{"compound": "Ca5Sb4", "space_group": "Cmce", "method": "r2SCAN+rVV10", "elastic constant (C11) [GPa]": 80.0, "elastic constant (C12) [GPa]": 20.1, "elastic constant (C13) [GPa]": 19.9, "elastic constant (C22) [GPa]": 81.4, "elastic constant (C23) [GPa]": 30.4, "elastic constant (C33) [GPa]": 79.8}
{"compound": "Y5CuZn4", "space_group": "P4/mmm", "method": "r2SCAN", "unscreened plasma energy of free electrons [eV]": 3.83, "least unscreened plasma energy over polarisations [eV]": 3.44, "lowest plasmon [eV]": 12.61, "sunlight absorbed by an opaque piece [%]": 47, "daylight through a 10 nm film [%]": 30, "width of hyperbolic range [eV]": 0.00}
{"compound": "trigonal ZnPtPuO6", "space_group": "P-31c", "method": "r2SCAN", "electron density of states mass [m_e]": 37, "effective density of conduction states at 300 K [per cm³]": 5.7e+21, "distance to the next conduction band of its spin [eV]": 0.00, "hole mass [m_e]": 22, "hole density of states mass [m_e]": 22, "effective density of valence states at 300 K [per cm³]": 2.6e+21}
{"compound": "monoclinic InAlTe3", "space_group": "P2_1/m", "method": "PET-OMAD-S+D3(BJ) (machine-learned potential)", "remark": "doubtful: it relaxed to a cell whose proportions differ from the given one's by over 8%", "lowest optical phonon at the zone centre (negative if imaginary) [cm⁻¹]": 24.29}
{"compound": "ZrB2(0001)/Zr3N4(100) stack", "method": "r2SCAN+rVV10", "remark": "this method failed a lab check: work of separation", "work of separation [J/m²]": 3.99}
{"compound": "MgPt6Sb", "space_group": "P4/mmm", "method": "r2SCAN", "colour CIELAB (L*)": 84, "colour CIELAB (a*)": -5, "colour CIELAB (b*)": 4, "colour CIELAB (C*)": 7}
{"compound": "monoclinic GeOSe", "space_group": "P2_1/c", "system": "at a temperature of 300 K", "method": "r2SCAN+rVV10", "isochoric heat capacity [MJ/(m³ K)]": 1.58}
{"compound": "zinc-blende CdS", "space_group": "F-43m", "observed": "formation enthalpy -147.6 kJ/mol (powder, 298 K, oxide melt drop solution calorimetry)", "method": "vdW-DF2", "formation energy [eV per atom]": -0.7}
{"compound": "tetragonal Cs3WH8", "space_group": "I-42m", "method": "HSE06", "calculated band gap [eV]": 2.5}
{"compound": "Ba2PtCu", "space_group": "R3m", "method": "PBEsol + SOC", "resistivity at 300 K [μΩ cm]": 43}
{"compound": "M'-type yttrium tantalate", "system": "(010) surface plane, against: SiC", "method": "r2SCAN", "surface semilocal ionisation energy [eV]": 7.88, "surface semilocal electron affinity [eV]": 3.24}
{"compound": "orthorhombic BaGdAuSe2S", "space_group": "Cmcm", "method": "r2SCAN+rVV10", "nearest neighbours (Au–S) [Å]": 2.56, "nearest neighbours (Au–Se) [Å]": 2.59, "nearest neighbours (Gd–S) [Å]": 2.81, "nearest neighbours (Ba–S) [Å]": 3.15}
{"compound": "hexagonal Zr3In", "space_group": "P6_3/mmc", "system": "constrained to the Ti3In lattice", "method": "PBEsol", "density of states within about 0.2 eV of the Fermi level [states/eV per atom]": 0.769}
{"compound": "hexagonal ReIr3", "space_group": "P6_3/mmc", "method": "r2SCAN", "resistivity times mean free path along worst axis [×10⁻¹⁶ Ω m²]": 7.91}
{"compound": "orthorhombic Rb4I3BrF4", "space_group": "Amm2", "system": "+0.5% axial strain in the [001] direction", "method": "HSE06", "calculated band gap [eV]": 2.6}
{"compound": "BaRh(PO4)2", "space_group": "C2/m", "method": "r2SCAN", "elastic constant (C44) [GPa]": 43.3, "elastic constant (C55) [GPa]": 36.0, "elastic constant (C66) [GPa]": 42.0, "elastic constant (C15) [GPa]": -18.6, "elastic constant (C25) [GPa]": -13.1, "elastic constant (C35) [GPa]": -13.4}
{"compound": "RbOsHBr6", "space_group": "P1", "method": "r2SCAN+rVV10", "electron density of states mass [m_e]": 15, "effective density of conduction states at 300 K [per cm³]": 1.5e+21, "distance to the next conduction band of its spin [eV]": 0.07, "hole mass [m_e]": 5.1, "hole density of states mass [m_e]": 4.9, "effective density of valence states at 300 K [per cm³]": 2.7e+20}
{"compound": "tetragonal Ag2MgSnTe4", "space_group": "I-42m", "system": "holes", "method": "HSE06 + SOC", "Seebeck coefficient at 900 K (doping 1e+18 per cm³) [μV/K]": 250, "Seebeck coefficient at 900 K (doping 1e+19 per cm³) [μV/K]": 417, "Seebeck coefficient at 900 K (doping 1e+20 per cm³) [μV/K]": 239, "Seebeck coefficient at 900 K (doping 1e+21 per cm³) [μV/K]": 104}
{"compound": "Li4CaBi2", "space_group": "R-3m", "method": "r2SCAN shifted to the HSE06 gap", "calculated onset above band gap [eV]": 0.57, "onset of direct absorption at 10 per μm [eV]": 2.16, "direct absorption at 589 nm [per μm]": 7.8, "efficiency of an ideal solar cell 0.5 μm thick by direct absorption [%]": 17.6}
{"compound": "a-Hf20.9La9.4Si4.5O65.1", "method": "r2SCAN+rVV10", "remark": "a learned potential made the glass; this method failed its lab check; its conductivities tend to be low", "Allen-Feldman thermal conductivity at 300 K [W/(m K)]": 0.727, "thermal diffusivity at 300 K [mm²/s]": 0.317}
{"compound": "orthorhombic MgCoF5", "space_group": "Immm", "method": "HSE06", "calculated band gap [eV]": 4.4}
{"compound": "triclinic FeGe(OH)6", "space_group": "P1", "method": "PBE+D3", "remark": "D3 may have made this false; in the model cell's axes, which needn't be the real crystal's", "elastic constant C11 [GPa]": 165, "elastic constant C12 [GPa]": 40.5, "elastic constant C13 [GPa]": 42.4, "elastic constant C33 [GPa]": 177, "elastic constant C44 [GPa]": 38.8, "elastic constant C66 [GPa]": 42.6}
{"compound": "hexagonal SmMgPd", "space_group": "P-62m", "system": "(0001) surface plane, terminated by Sm3Pd over Mg3Pd2 and, on the other side, terminated by Mg3Pd2 over Sm3Pd", "method": "r2SCAN", "mean surface energy [J/m²]": 1.09, "mean tensile surface stress averaged over directions [N/m]": 1.1}
{"compound": "orthorhombic Mn5Ge", "space_group": "Cmmm", "system": "double counting: fixed, bands: r2scan, kelvin: 600", "method": "r2SCAN+DMFT at 600 K with a fixed double counting", "magnetic ions' share of the states at the poorer edge of the gap by DMFT, taken as 0 if there is no gap or a wide band sets it [%]": 0.00}
{"compound": "tetragonal ordered Ge0.5Sn0.5OBr", "space_group": "P4mm", "method": "PBEsol", "density of states within about 0.2 eV of the Fermi level [states/eV per atom]": 0.509}
{"compound": "hexagonal niobium phosphide", "space_group": "P-6m2", "method": "r2SCAN", "plasma frequency [eV]": 2.20, "rms Fermi velocity [×10⁵ m/s]": 4.03, "resistivity times mean free path [×10⁻¹⁶ Ω m²]": 44.7, "lowest plasma frequency [eV]": 1.96, "highest plasma frequency [eV]": 2.62, "resistivity times mean free path along best axis [×10⁻¹⁶ Ω m²]": 33.0}
{"compound": "orthorhombic Ta3I7", "space_group": "Cmce", "method": "HSE06", "calculated least direct gap [eV]": 1.30, "calculated band gap with spin-orbit coupling [eV]": 1.24, "calculated least direct gap with spin-orbit coupling [eV]": 1.28}
{"compound": "hexagonal ordered W0.5Mo0.5TeSe", "space_group": "P-6m2", "system": "N on the Te site", "method": "r2SCAN+rVV10 with HSE06 band edges", "transition level above valence band (0/-1) [eV]": 0.53, "transition level below conduction band (0/-1) [eV]": 0.53}
{"compound": "rhombohedral Hg3Sn2S2Te3", "space_group": "R3m", "method": "r2SCAN", "volume [Å³ per atom]": 26}
{"compound": "orthorhombic tritungsten carbide", "space_group": "Pnma", "method": "r2SCAN+rVV10", "formation energy [eV per atom]": 0.2}
{"compound": "orthorhombic YBiO3", "space_group": "Pnma", "system": "F on the O site, 8d site (0.18, 0.57, 0.66)", "method": "r2SCAN with HSE06 band edges", "zero phonon line (hole capture at charge 0) [eV]": 2.82, "relaxation energy (hole capture at charge 0) [eV]": 1.46, "mean phonon energy (hole capture at charge 0) [meV]": 36, "lower bound on the Huang Rhys factor (hole capture at charge 0)": 40.4, "classical barrier to nonradiative capture (hole capture at charge 0) [eV]": 0.32, "emission peak if radiative (hole capture at charge 0) [eV]": 1.36}
{"compound": "brownmillerite-type Sr2In2O5", "system": "-1.6% axial strain in the [100] direction", "method": "r2SCAN", "static dielectric constant": 12}